Crystal & Symmetry & experiment & Method & Result \\
\hline
thallium strontium indium iodide Tl$_{2}$SrInI$_{6}$ & R3, rhombohedral & - & HSE06 & calculated minimum vertical gap between the valence and conduction bands 0.75 eV; calculated band-gap energy (incl. SOC) 0.58 eV \\
Cu$_{2}$GeO$_{3}$ & P6$_{3}$/m, hexagonal & - & HSE06 & calculated minimum vertical gap between the valence and conduction bands 2.29 eV \\
ordered In$_{0.25}$Al$_{0.75}$P & P$\bar{4}$3m, cubic & - & GW (G₀W₀@r²SCAN) & calculated minimum vertical gap between the valence and conduction bands 2.68 eV; VBM quasiparticle weight Z 0.77; quasiparticle renormalization factor Z at the CBM 0.80; calculated band-gap energy (incl. SOC) 2.64 eV; calculated direct gap E$_{g}$,dir with spin-orbit coupling included 2.64 eV \\
cesium rubidium calcium bromide CsRb$_{2}$Ca$_{2}$Br$_{7}$ & I4/mmm, tetragonal & - & HSE06 & calculated minimum vertical gap between the valence and conduction bands 5.66 eV; calculated band-gap energy (incl. SOC) 5.40 eV \\
calcium zinc zirconium sulfide Ca$_{2}$ZnZrS$_{5}$ & Cmc2$_{1}$, orthorhombic & - & HSE06 & calculated minimum vertical gap between the valence and conduction bands 1.80 eV; calculated band-gap energy (incl. SOC) 1.74 eV \\
C$_{14}$H$_{14}$N$_{4}$O$_{2}$ & P$\bar{1}$, triclinic & - & r²SCAN+rVV10 & calculated minimum vertical gap between the valence and conduction bands 4.01 eV \\
C$_{12}$H$_{12}$O$_{2}$ & P2$_{1}$/c, monoclinic & - & HSE06 & calculated minimum vertical gap between the valence and conduction bands 3.50 eV; calculated band-gap energy (incl. SOC) 3.46 eV \\
C$_{20}$H$_{14}$O$_{2}$ & P$\bar{1}$, triclinic & - & HSE06 & calculated minimum vertical gap between the valence and conduction bands 3.60 eV; calculated band-gap energy (incl. SOC) 3.58 eV \\
barium bismuth gold selenide BaBiAuSe$_{3}$ & P2$_{1}$/m, monoclinic & - & r²SCAN+rVV10 & calculated minimum vertical gap between the valence and conduction bands 0.72 eV; calculated band-gap energy (incl. SOC) 0.24 eV \\
ordered Mg$_{0.5}$Zn$_{0.5}$O & P$\bar{4}$m2, tetragonal & Mg0.5Zn0.5O (alloy, P63mc): band gap 4.5 eV (film) & HSE06 & calculated minimum vertical gap between the valence and conduction bands 3.70 eV \\
RbSiH & P2$_{1}$/m, monoclinic & - & HSE06 & calculated minimum vertical gap between the valence and conduction bands 1.43 eV; calculated band-gap energy (incl. SOC) 1.32 eV \\
bismuth tungsten oxide Bi$_{17}$W$_{3}$O$_{34}$ & P1, triclinic & - & HSE06 & calculated minimum vertical gap between the valence and conduction bands 1.73 eV; calculated band-gap energy (incl. SOC) 1.16 eV \\
CsSnAsBr$_{6}$ & P312, trigonal & - & HSE06 & calculated minimum vertical gap between the valence and conduction bands 3.08 eV; calculated band-gap energy (incl. SOC) 2.93 eV; calculated direct gap E$_{g}$,dir with spin-orbit coupling included 3.03 eV \\
C8H5ClIN3 & Pna21 & - & r²SCAN+rVV10 & calculated minimum vertical gap between the valence and conduction bands 3.28 eV; calculated band-gap energy (incl. SOC) 3.21 eV \\
cerium plutonium tantalum nitride Ce$_{2}$PuTaN$_{5}$ & Cmc2$_{1}$, orthorhombic & - & HSE06 & calculated minimum vertical gap between the valence and conduction bands 0.94 eV \\
Ca7CuPt2O12 & C2 & - & HSE06 & calculated minimum vertical gap between the valence and conduction bands 3.18 eV; calculated band-gap energy (incl. SOC) 3.11 eV \\
Rb$_{2}$MoBr$_{5}$Cl & Fmm2, orthorhombic & - & r²SCAN+U+rVV10 & calculated minimum vertical gap between the valence and conduction bands 0.93 eV \\
Cs4As2O5 & Cm & - & HSE06 & calculated minimum vertical gap between the valence and conduction bands 3.88 eV; calculated band-gap energy (incl. SOC) 3.88 eV \\
SrGa2S4 & I422 & SrGa2S4 (orthorhombic layered, Fddd): band gap 3.93 eV (powder, UV-vis-NIR diffuse reflectance) & HSE06 & calculated minimum vertical gap between the valence and conduction bands 4.09 eV; calculated band-gap energy (incl. SOC) 3.87 eV \\
cesium silver gold bromide Cs$_{4}$AgAuBr$_{2}$ & I4/mmm, tetragonal & - & r²SCAN+rVV10 & calculated minimum vertical gap between the valence and conduction bands 1.62 eV; calculated band-gap energy (incl. SOC) 1.52 eV \\
C$_{30}$H$_{26}$N$_{12}$S$_{2}$ & P$\bar{1}$, triclinic & - & HSE06 & calculated minimum vertical gap between the valence and conduction bands 1.17 eV; calculated band-gap energy (incl. SOC) 1.16 eV \\
CsAgCl2 & P4/nmm & CsAgCl2 (Cmcm): optical gap 4.38 eV (powder, indirect, microcrystals grown with NaCl additive (Na/Ag = 0.5), Tauc plot) & HSE06 & calculated minimum vertical gap between the valence and conduction bands 4.12 eV; calculated band-gap energy (incl. SOC) 3.77 eV \\
gallium vanadium oxide GaVO$_{3}$ & Cmcm, orthorhombic & - & r²SCAN+U & calculated minimum vertical gap between the valence and conduction bands 2.25 eV \\
barium yttrium bismuth oxide Ba$_{2}$YBiO$_{6}$ & R$\bar{3}$, rhombohedral & - & r²SCAN & calculated minimum vertical gap between the valence and conduction bands 2.75 eV \\